Computed values

Q: What does DFT (PBE) give for the potassium lithium oxide KLiO [P63/mmc]?
A: The formation enthalpy is -1.34 eV/atom.

Task: estimate the DFT (PBEsol) result for antiperovskite InSc3N.
Answer: formation enthalpy -1.23 eV/atom

Q: What does r2SCAN meta-GGA give for TlBi2CuS4 [Cm]?
A: The formation enthalpy is -0.41 eV/atom.

Task: estimate the DFT (PBEsol) result for intermetallic Ru2Co3Ni3 [P-4m2].
Answer: formation enthalpy 0.15 eV/atom

Q: What does HSE06+D3 give for BOF [Cmc21]?
A: The formation enthalpy is -2.67 eV/atom.
Experimentally, B3O3F3 (phase not stated) has a formation enthalpy of -2454 kJ/mol (298.15 K, solution calorimetry).

Task: estimate the PW91 result for PdAgSnSb [P3m1].
Answer: formation enthalpy -0.23 eV/atom

Q: What does DFT (PBE) give for defect chalcopyrite Hg2GeSe4?
A: The formation enthalpy is -0.24 eV/atom.

Task: estimate the r2SCAN+rVV10 result for TaSCl3 [P2/c].
Answer: formation enthalpy -1.41 eV/atom

Task: estimate the DFT (PBEsol) result for VTiSiGe [Cmm2].
Answer: formation enthalpy -0.41 eV/atom

Q: What does r2SCAN meta-GGA give for LuLiSi2N4 [P21]?
A: The formation enthalpy is -1.40 eV/atom.

Task: estimate the r2SCAN meta-GGA result for spinel Cr2MnS4.
Answer: formation enthalpy -1.11 eV/atom

Task: estimate the r2SCAN+rVV10 result for Sn5SiO4(PO4)2 [P21].
Answer: formation enthalpy -2.03 eV/atom

Q: What does DFT (PBE) give for Sn3Se4 [I-43d]?
A: The formation enthalpy is -0.29 eV/atom.

Q: What does PBEsol+D3(BJ) give for Sn3Si [P-4m2]?
A: The formation enthalpy is 0.10 eV/atom.

Task: estimate the r2SCAN meta-GGA result for Rb5BrF4 [R-3m].
Answer: formation enthalpy -2.66 eV/atom

Q: What does vdW-DF3-opt2 give for the cesium silver chloride CsAgCl3 [I4/mmm]?
A: The formation enthalpy is -1.31 eV/atom.

Q: What does DFT-LDA give for calcite LuBO3?
A: The formation enthalpy is -3.37 eV/atom.

Task: estimate the r2SCAN+rVV10 result for SbAsO3 [C2/c].
Answer: formation enthalpy -1.35 eV/atom

Q: What does r2SCAN meta-GGA give for Nb5SeS [I4mm]?
A: The formation enthalpy is -0.59 eV/atom.

Q: What does r2SCAN meta-GGA give for CaPtPb [P4/nmm]?
A: The formation enthalpy is -0.56 eV/atom.

Task: estimate the r2SCAN meta-GGA result for LiZnPS4 [I-4].
Answer: formation enthalpy -0.79 eV/atom

Q: What does r2SCAN meta-GGA give for scheelite-type ReNaO4?
A: The formation enthalpy is -1.98 eV/atom.
Experimentally, it has a formation enthalpy of -249.4 kcal/mol (298 K).

Task: estimate the r2SCAN meta-GGA result for Pd2TeSe3 [P1].
Answer: formation enthalpy -0.31 eV/atom

Q: What does r2SCAN meta-GGA give for intermetallic CeSn3 [Pm-3m]?
A: The formation enthalpy is -0.54 eV/atom.
Measurements on it find a formation enthalpy of -234.4 kJ/mol, or -0.6073 eV/atom (powder, direct calorimetry).

Q: What does r2SCAN meta-GGA give for ZnC4O4 [I-4]?
A: The formation enthalpy is -0.72 eV/atom.

Q: What does r2SCAN meta-GGA give for MgMnS2 [C2/c]?
A: The formation enthalpy is -1.35 eV/atom.

Task: estimate the DFT (PBEsol) result for Na2PtH3 [Immm].
Answer: formation enthalpy -0.34 eV/atom

Q: What does DFT (PBEsol) give for intermetallic Ti3W3Al2 [R32]?
A: The formation enthalpy is -0.16 eV/atom.

Q: What does r2SCAN meta-GGA give for EuSb2O4I [P4/mmm]?
A: The formation enthalpy is -1.84 eV/atom.

Q: What does r2SCAN+rVV10 give for the potassium lithium fluoride KLiF2 [Pbca]?
A: The formation enthalpy is -3.04 eV/atom.

Q: What does r2SCAN meta-GGA give for intermetallic La2Cu [Cmcm]?
A: The formation enthalpy is -0.09 eV/atom.

Task: estimate the r2SCAN meta-GGA result for In2SeS [P4/mmm].
Answer: formation enthalpy -0.53 eV/atom